crystal & space group & case & functional & remark & result & experiment \\
\hline
Cs$_{2}$CaSnCl$_{6}$ & Fm$\bar{3}$m & - & r2SCAN+rVV10 & - & ⟨V$_{Bader}$⟩(Cs) 40.9 Å^3; ⟨V$_{Bader}$⟩(Ca) 12.6 Å^3; ⟨V$_{Bader}$⟩(Sn) 20.8 Å^3; ⟨V$_{Bader}$⟩(Cl) 34.9 Å^3 & - \\
ordered CdGeAs$_{0.5}$P$_{1.5}$ & C2 & substitutional Mn on the Ge site & r2SCAN, against HSE06's band edges & - & depth of the donor charge transition level from the CBM 1.15 eV; energy of the defect's acceptor level (E$_{VBM}$ = 0) 0.33 eV; deepest defect level measured from the nearest band edge 0.47 eV & - \\
hcp Ru & P63/mmc & - & DFT (LDA) & - & DOS near E$_{F}$ (about ±0.2 eV) 0.769 states/eV per atom; mean carrier speed at the Fermi energy 6.761 10⁵ m/s & - \\
Zr$_{2}$Ni(110)/Fe$_{2}$O$_{3}$(10$\bar{1}$1) stack & - & - & r2SCAN+rVV10 & - & shortest film–substrate distance 2.02 Å; interfacial dipole -1.61 eV & - \\
alpha-WO$_{3}$ & P4/nmm & - & DFT-HSE06 & - & calculated direct band gap 1.74 eV; calculated band gap in the presence of spin-orbit coupling 1.70 eV; calculated minimum direct band gap with spin-orbit coupling 1.70 eV & WO3 (P21/c): smallest direct gap 3.5 eV (direct optical gap, photoelectrochemical), band gap 2.7 eV (indirect) \\
MgO & - & N-N pair ($\mathrm{N_{O}}$–$\mathrm{N_{O}}$) & DFT-HSE06 & N_O–N_O(+4) may not be converged & total magnetization for charge state q = +4 0 μB & - \\
alpha-PbO2-type SnO$_{2}$ & Pbcn & -1.5% biaxial strain in the (100) plane & DFT-HSE06 & - & calculated min. direct gap 3.189 eV; median photon energy of the optical transitions 11.05 eV & SnO2 (Pbcn): band gap 3.74 eV (film, optical transmission) \\
SrPd$_{3}$P & Cm & - & DFT-r2SCAN & - & reflectivity for light of wavelength 450 nm 47 %; reflectivity for light of wavelength 550 nm 46 %; reflectivity for light of wavelength 633 nm 47 %; reflectivity for light of wavelength 650 nm 47 % & - \\
Sr6TeS4Se & C2/m & - & SCAN & doubtful & m$_{e}$* 0.41 m_0 & - \\
La$_{6}$In$_{2}$GaGe & F222 & - & DFT-HSE06 & - & calculated band gap 0.00 eV & - \\
Cs$_{2}$Zn$_{3}$SiP$_{4}$ & C222 & - & r2SCAN shifted to the HSE06 gap & - & calculated absorption edge offset above E$_{g}$ 1.03 eV; E$_{onset}$ (direct absorption, α = 10/μm) 3.10 eV; optical absorption coefficient for vertical transitions at a wavelength of 589 nm 0.63 per μm; theoretical maximum power conversion efficiency of a 0.5 μm thick solar cell from direct absorption 12.7 % & - \\
thorutite (ThTi$_{2}$O$_{6}$) & - & (10$\bar{1}$) surface plane, slab: large & the study of adsorption in HSE06 (starting from r2SCAN's structures) & - & HSE06 adsorption energy of OH 1.749 eV & - \\